Calculated properties

LiZnP [F-43m, no. 216] was studied in r2SCAN meta-GGA, where its average electron effective mass equals 0.33 mₑ.
Within HSE06+D3, C3H3N7S3 [P-1, no. 2] (pressurized to 3 GPa) is found to have a V/N of 11.9 Å3/atom.
Within r²SCAN+U+rVV10, RbTl2VBr6 [R-3] is found to have a VB effective density of states at 300 K of 3.4e+20 cm⁻³, a spacing between the uppermost valence band and the next one of like spin of 0.01 eV and an absolute VBM↑–VBM↓ separation of 0.21 eV.
Within HSE06 hybrid DFT, Sb4SeTe5 [R-3m] is found to have a calculated electronic band gap of 0.35 eV.
Si-Al-Ti-O glass (cation ratio Si:Al:Ti = 64:20:16) was studied in r²SCAN+rVV10 (remark: a learned potential made the glass), where its average BEC of Al equals 2.78 e, its average BEC of O equals -1.76 e, its average BEC of Si equals 3.38 e and its average BEC of Ti equals 3.82 e.
Within B3LYP, Mn2SiO4 [Pnma] is found to have a θ_D of 500 K. In the lab, Mn2SiO4 (Pnma) shows a Debye temperature of 535 K (300 K, from elastic constants, derived from measured elastic moduli at T).
The (311) surface of YScRu2 [Fm-3m] was studied in r2SCAN meta-GGA (remark: on (311), C next to Ru and Y, H to Ru, Sc and Y), where its r²SCAN co-adsorption energy of adjacent CH4 fragments equals -0.99 eV.
Within HSE06 hybrid DFT, Ba4N2HCl [R-3m, no. 166] is found to have an average electron effective mass of 0.75 mₑ.
Within r²SCAN+U, Ni2Co3Te3O16 [Cm, no. 8] is found to have a V/N of 11.4 Å3/atom.
The S(i) defect in ordered CaSe0.2S0.8 [C2/m, no. 12] was studied in r²SCAN with HSE06 band edges, where its no-phonon line energy for hole trapping by the defect in charge state -2 equals 2.75 eV, its Franck–Condon shift for hole capture at charge -2 equals 1.24 eV, its avg. phonon energy (h⁺ capture at q = -2) equals 24 meV, its lower bound on the electron–phonon coupling strength (Huang–Rhys S) for hole capture at defect charge -2 equals 51.8, its ΔE_b (classical, nonradiative hole capture, q = -2) equals 0.46 eV and its PL band maximum ħω_max for radiative capture of a VBM hole in charge state -2 equals 1.51 eV.
Sc4C3 [I-43d] was studied in HSE06+D3, where its calculated electronic band gap equals 0.87 eV.
Within r2SCAN meta-GGA, InWO4F [C2/m] is found to have a principal EFG component V_zz at the F site of 7.58 ×10²¹ V/m² and a F quadrupolar asymmetry parameter η_Q of 0.97.
hexagonal Mn3Ge [P63/mmc, no. 194] was studied in revPBE, where its a equals 5.191 Å and its c-axis lattice parameter equals 4.266 Å. In the lab, it shows a = 5.347 Å (D0_19, composition Mn3.4Ge).
ZnCoO3 [C2/c, no. 15] was studied in r²SCAN+U, where its minimum Co–O interatomic distance equals 1.79 Å and its minimum Zn–O interatomic distance equals 1.91 Å.
ZrNb4Co [P4/mmm, no. 123] was studied in SevenNet-l3i5 (machine-learned potential) (remark: without LO-TO splitting), where its maximum zone-center phonon frequency (no LO-TO splitting) equals 206 cm-1.
SrPt2InSn [P4/nmm, no. 129] was studied in r2SCAN meta-GGA, where its tin 5s occupation number per atom equals 1.5, its occupied Sn 5s band center relative to the Fermi level equals -7.91 eV, its tin 5p occupation number per atom equals 2.9 and its occupied Sn 5p band center relative to the Fermi level equals -3.45 eV.
Within DFT (PBEsol), Mn2CoGe [F-43m, no. 216] (-0.75% uniaxial strain parallel to [001]) (remark: doubtful; without LO-TO splitting) is found to have a maximum zone-center phonon frequency (no LO-TO splitting) of 269 cm-1.
the (010) HgGeSe surface [P21/m, no. 11] (film thickness 4.0 Å) was studied in HSE06+BSE, where its binding energy of the first direct exciton equals 0.663 eV.
SnTeSe4 [P2/m, no. 10] was studied in r²SCAN+rVV10, where its L* (CIELAB colour) equals 73, its CIELAB red-green coordinate a* equals -2, its yellowness (b*) equals -3 and its metric chroma C*_ab equals 4.
Na4HgAs2 [R-3m, no. 166] was studied in r²SCAN+rVV10, where its V/N equals 27.6 Å3/atom.
the (10-1) La3YW4B16 surface [Pm, no. 6] was studied in r2SCAN meta-GGA (remark: may be polar), where its surface energy per unit area equals 2.26 J m-2.
Sr4TiNb3O12 [P4/mmm, no. 123] was studied in r2SCAN meta-GGA, where its compression modulus equals 188 GPa.
Within r²SCAN+rVV10, bct In (110)/cubic BaS (100) is found to have a d_min (film–substrate) of 2.66 Å and an interface dipole potential step ΔV of 1.38 eV.
Within r²SCAN with HSE06 band edges, cuspidine-type Pr4Ga2O9 is found to have a p-type pinning level above the valence band edge of 1.27 eV and an n-type pinning energy below the conduction band minimum of 0.91 eV.
chalcopyrite CuGaSe2 (+0.8% uniaxial strain parallel to [100]) was studied in r²SCAN+D3(BJ)-ATM, where its V/N equals 21.6 Å3/atom. As measured, unstrained CuGaSe2 (I-42d) has a volume of 21.76 Å³/atom (293 K, diffraction).
Within r2SCAN meta-GGA, SrCo2NbN3 [Cmcm, no. 63] is found to have a ΔE_f of -0.55 eV atom⁻¹.
The (Mg(Ga)–H(i)) defect complex in GaAs was studied in HSE06 hybrid DFT, where its E_bind (E_F at the VBM, positive if bound) equals 0.62 eV, its E_bind (E_F at midgap, positive if bound) equals 0.62 eV, its E_bind (E_F at the CBM, positive if bound) equals -0.15 eV and its E_bind (neutral pair from neutral constituents, positive if bound) equals 1.97 eV.
Within HSE06 hybrid DFT, the neutral V(Te) defect in CdZn2STe2 [C222, no. 21] (supercell size: 24 atoms) is found to have a calculated largest eigenvalue gap in the neighborhood of the Fermi level of 0.944 eV and a calculated HOMO-LUMO energy gap ΔE_HL of 0.944 eV.
Ba2MnB2O6 [R-3m, no. 166] was studied in HSE06 hybrid DFT (remark: not the ground state), where its calculated electronic band gap equals 4.86 eV.
Rb2PdTe2 [Immm] was studied in DFT (PBEsol) (remark: without LO-TO splitting), where its maximum zone-center phonon frequency (no LO-TO splitting) equals 202 cm-1.
Within r2SCAN meta-GGA, the (01-12) Hf2PtAl3 surface [R-3m, no. 166] (top layer half a plane of Hf, then PtAl) is found to have a work function of 4.00 eV.
Within r2SCAN meta-GGA, RhAg8 [I4/mmm, no. 139] is found to have a shortest Ag–Ag bond length of 2.82 Å and a minimum Rh–Ag interatomic distance of 2.84 Å.